Benchmark for YVO3 (Pnma)

Volume: measured: 11.14 Å³/atom (diffraction) | calculated: PET-OMat-S (machine-learned potential) 11.66 Å³/atom; HSEsol 10.9 Å³/atom; r²SCAN+U+rVV10 11.2 Å³/atom; r²SCAN+rVV10 11.13 Å³/atom; PBE 11.33 Å³/atom; PBE0 11.19 Å³/atom; r²SCAN+U 11.29 Å³/atom; HSE06 11.19 Å³/atom; r²SCANh 11.18 Å³/atom; PBEsol 10.92 Å³/atom; r2SCAN 11.22 Å³/atom
Band gap: measured: 1.7 eV (perovskite, single crystal, RIXS at O K edge) | calculated: r2SCAN 0.26 eV; r²SCANh 1.64 eV; PBE 0.00 eV; r²SCAN+rVV10 0.23 eV; HSE06 2.36 eV; r²SCAN+U 1.41 eV; PBEsol+DMFT 0.76 eV; PBEsol 0.00 eV; HSE12s 3.29 eV; HSEsol 2.46 eV